Crystal & Symmetry & Case & experiment & Method & Electronic heat capacity coefficient γ [mJ/(mol K²)] \\
\hline
NbRh & P4/mmm & - & - & PBEsol+DMFT & 4.296 \\
Rh$_{3}$Co$_{5}$ & Pmm2 & - & - & PBEsol+DMFT & 89.92 \\
TiW$_{3}$CN$_{3}$ & Amm2 & - & - & PBEsol+DMFT & 8.000 \\
(110) Ir$_{4}$Co surface & I4/m & slab thickness = 12.6 Å & - & PBEsol+DMFT & 23.450 \\
(001) Ir$_{6}$NiGa$_{5}$ surface & Immm & slab thickness = 12.7 Å & - & PBEsol+DMFT & 22.82 \\
D022 vanadium trialuminide (VAl3) & - & (110) in-plane biaxial strain of +1% & - & PBEsol+DMFT & 3.168 \\
TaWVC$_{3}$ & R3 & - & - & PBEsol+DMFT & 12.678 \\
antiperovskite Ni$_{3}$MgC & - & - & Sommerfeld coefficient = 31.4 mJ/(mol K²) (below 30 K, from the normal-state heat capacity, on a polycrystal) & PBEsol+DMFT & 14.810 \\
FeCo$_{2}$Ga$_{4}$ & I4/mmm & - & - & PBEsol+DMFT & 21.056 \\
LaNiAl & C2/m & - & LaNiAl (phase not stated): Sommerfeld coefficient = 1.899 mJ/(mol K²) (heat capacity) & PBEsol+DMFT & 3.402 \\
Ta2WVS8 & P3m1 & - & - & PBEsol+DMFT & 25.20 \\
ordered Hf$_{0.5}$Ti$_{0.5}$Ga$_2$Al$_3$ & I$\bar{4}$2m & - & - & PBEsol+DMFT & 5.520 \\
HfTiAu2 & C2/m & +3.6% uniaxial strain along [100] & - & PBEsol+DMFT & 26.256 \\
VW & Pm-3m & 1 + 1 superlattice & - & PBEsol+DMFT & 4.654 \\
NiCo$_{6}$Ag & P4/mmm & - & - & PBEsol+DMFT & 187.20 \\
MoCu$_{3}$ & Fm$\bar{3}$m & - & - & PBEsol+DMFT & 9.788 \\